DFT results

With r2SCAN, we obtain for a corundum-type In₂O₃(011̄2) slab (R3̄c, rhombohedral) an E_vac − E_VBM of 6.2 eV. Experimentally, In2O3 (Ia-3) has a surface ionisation energy of 8.15 eV.
Calculations on wolframite-type InVO₄ with r2SCAN yield an effective mass of electrons of 2.60 mₑ.
With PBEsol, we obtain for tetragonal Au2 Ca1 Ga1 Mg1 (I4̄m2, tetragonal) a second-order elastic constant C33 of 119.6 GPa, a second-order elastic constant C44 of 23.51 GPa, a direction-averaged ωp of 5.887 eV, an intraband plasma frequency ωp (E ∥ ab) of 5.937 eV, a free-carrier plasma energy in the c direction of 5.785 eV and a product of resistivity and electron mean free path, averaged over directions of 11.28 10⁻¹⁶ Ω m².
With r2SCAN+rVV10, we obtain for monoclinic Bi1 Fr1 Mg1 Te3 (P2₁/m, monoclinic) an electric field gradient Vzz at Mg of -0.48 ×10²¹ V/m², a magnesium electric field gradient (EFG) asymmetry parameter of 0.96, an absolute value of eQV_zz/h at the magnesium nucleus of 2.29 MHz and a highest-frequency Mg NQR line of 0.609 MHz.
Calculations on TiCo6Al5 (Cmmm) with r2SCAN yield a bulk modulus B0 of 178 GPa.
Calculations on hexagonal Fe1 P2 Zr6 (P6̄2m, hexagonal) with r2SCAN yield a computed band gap of 0.0 eV.
With CAM-B3LYP, we obtain for Sb substituting for Nb in fergusonite LaNbO4 (C2/c) (1 in 4) (remark: doubtful: the cell's symmetry or starting geometry may have kept it from a lower structure) a computed largest eigenvalue gap in the neighborhood of the Fermi level of 8.718 eV and a computed HOMO-LUMO gap of 8.718 eV. When undoped LaNbO4 (monoclinic fergusonite, C2/c) is measured, the band gap is 4.35 eV (powder, UV-vis diffuse reflectance).
With r2SCAN+rVV10, we obtain for rhombohedral In1 La1 Te2 (R3m, rhombohedral) an effective mass of conduction electrons within the a–b plane of 0.67 mₑ and an effective electron mass in the c direction of 0.59 mₑ.
With r2SCAN, we obtain for rhombohedral In1 O1 Sc1 (R3̄m, rhombohedral) an imaginary part of the interband dielectric function at 0.5 eV of 43, an imaginary part of the interband dielectric function at 0.75 eV of 28, an imaginary part of the interband dielectric function at 1 eV of 13, an imaginary part of the interband dielectric function at 1.25 eV of 12, an imaginary part of the interband dielectric function at 1.5 eV of 31 and an imaginary part of the interband dielectric function at 2 eV of 15.
Calculations on monoclinic B1 Na1 O3 Ra1 (C2/m, monoclinic) with r2SCAN yield a cell volume per atom of 14 Å³ per atom.
Calculations on a tetragonal Ba5 Sn3(112) slab (I4/mcm, tetragonal) (top layer 2 Ba, then Ba) with r2SCAN yield a work function φ of 2.0 eV.
Calculations on an orthorhombic C₈H₄N₄O₂Pb(111) slab (C222₁, orthorhombic) (top layer H, then 2 N, from the bulk band edges) with HSE06 yield an E_vac − E_CBM of 2.6 eV.
Calculations on tetragonal Ag1 Fe2 Ga1 Te4 (I4̄2m, tetragonal) with r2SCAN+rVV10 yield a specific heat cv at 298 K of 0.240 J g⁻¹ K⁻¹.
With r2SCAN shifted to the HSE06 gap, we obtain for Hf2ON2 (P1) an E_onset (direct absorption, α = 1/μm) of 3.62 eV, a computed absorption onset relative to the band gap of 0.46 eV, an E_onset (direct absorption, α = 10/μm) of 4.23 eV, an absorption coefficient at 589 nm from direct transitions of 0.00 per μm and a limiting efficiency of a 0.5-micrometre-thick solar cell based on the direct absorption spectrum of 1.2 %.
Calculations on monoclinic Au3 C3 Hf2 Ti4 (C2/c, monoclinic) with r2SCAN yield a ρλ figure of merit along the worst transport axis of 44.0 ×10⁻¹⁶ Ω m².
With r2SCAN, we obtain for monoclinic Mn4 O8 Rb1 (C2/m, monoclinic) a mass density of 5.10 g/cm3, an energy above the convex hull of competing phases of 9 meV atom⁻¹, a cohesion energy of 4.87 eV per atom and a DOS at the Fermi level of 0.24 per eV per atom.
With r2SCAN+U, we obtain for Na2MnRuO6 (P21/c) a μ0M of 0.12 T and a spin polarisation P(EF) of -77 %.
Calculations on triclinic La2 Li1 O6 V1 (P1̄, triclinic) (calculated at 300 K) with r2SCAN yield a cubic anharmonic force as a percentage of the harmonic force at classical thermal displacements of 15, a percentage of the inverse lifetime of heat-carrying phonons due to four-phonon collisions of 5 and a coherence contribution to lattice thermal conductivity in percent of 12.
Calculations on tetragonal Rh1 Zn3 Zr4 (P4/mmm, tetragonal) with r2SCAN yield a wavelength at the reflectance minimum of 390 nm and a reflectivity at the bottom of the spectral dip of 43 %.
Calculations on GeSi2 (Imma) (at 6 GPa) with PBEsol yield a cell volume per atom of 20 Å³ per atom.
With r2SCAN with HSE06 band edges, we obtain for sulfur on the mercury site (S_Hg) in orthorhombic Hg1 S3 Zn2 (Fdd2, orthorhombic) (remark: further charges may be stable) a 300 K emission peak width (FWHM) for capture of a CBM electron by the +1 charge state of 0.36 eV.
With r2SCAN, we obtain for orthorhombic N2 Si1 Ti4 (Cmcm, orthorhombic) a ΔEf of -1.4 eV per atom.
With r2SCAN, we obtain for a monoclinic P2 Sr1(010) slab (P2₁/c, monoclinic) (top layer a half layer of Sr, then P) a computed surface electronic gap of 1.05 eV.
Calculations on Ag2Pd3Te8 (C2/m) with r2SCAN+rVV10 yield a mean Bader basin volume V_Bader of Ag of 20.9 Å^3, a mean Bader basin volume V_Bader of Pd of 18.5 Å^3 and a mean Bader basin volume V_Bader of Te of 30.0 Å^3.
With r2SCAN+rVV10, we obtain for tetragonal Ba2 Ge1 O1 Sr1 (P4/mmm, tetragonal) an imaginary part of the interband dielectric function at 0.5 eV of 13, an imaginary part of the interband dielectric function at 0.75 eV of 11, an imaginary part of the interband dielectric function at 1 eV of 11, an imaginary part of the interband dielectric function at 1.25 eV of 11, an imaginary part of the interband dielectric function at 1.5 eV of 11 and an imaginary part of the interband dielectric function at 2 eV of 10.
With r2SCAN with HSE06 band edges, we obtain for fluorine at the oxygen position (F_O) in scheelite-type YVO₄ (at the chemical potential limit most favorable to the defect) an E_f(q = +1, EF = E_VBM) of -2.30 eV and an E_f(q = 0, EF = E_VBM) of 0.58 eV.
With G0W0@r2SCAN, with the vacuum from r2SCAN, we obtain for a cubic Al1 O6 Sc3(111) slab (Ia3̄, cubic) an E_vac − E_VBM (G0W0, lowest-energy surface) of 7.95 eV and a surface one-shot GW electron affinity at the most stable facet of 2.34 eV.
With r2SCAN, we obtain for Rb3ScCr2S6 (C2/m) an effective density of states in the valence band at 300 K of 1.5e+20 per cm³, an energy offset ΔE to the next same-spin valence band of 0.00 eV and a depth of the opposite-spin valence-band top below the VBM of 0.15 eV.
With r2SCAN+rVV10 and r2SCAN, we obtain for chalcostibite CuSbS₂ (Pnma, orthorhombic) a hole Fröhlich parameter αh of 1.58, a polaron binding energy Ep (holes) of 36 meV, a hole polaron effective mass of 4.3 mₑ and an average longitudinal optical (LO) phonon energy of 23 meV.
With an independent-particle absorption spectrum (r2SCAN, shifted to HSE06's gap), we obtain for orthorhombic Cd1 O4 Sc2 (Pnma, orthorhombic) a computed optical absorption edge minus bandgap of 0.16 eV, a Δn at 589 nm of 0.113 and a n(589 nm) of 2.12.
With r2SCAN+rVV10, we obtain for Fd3̄m YIr₂ (110) on top of F4̄3m GaSb (110) a smallest cross-interface atomic separation of 2.43 Å and an interface dipole of 0.0772 eV.
Calculations on orthorhombic B4 Ho1 Os1 (Pbam, orthorhombic) with r2SCAN yield a plasma energy of 2.98 eV, a √⟨v_F²⟩ of 5.00 ×10⁵ m/s, a resistivity–mean free path product (ρλ) of 29.6 ×10⁻¹⁶ Ω m², a minimum plasma energy ħω_p of 2.69 eV, a max. plasma freq. of 3.12 eV and a product of bulk resistivity and mean free path (ρ0λ) along the optimal axis of 25.9 ×10⁻¹⁶ Ω m².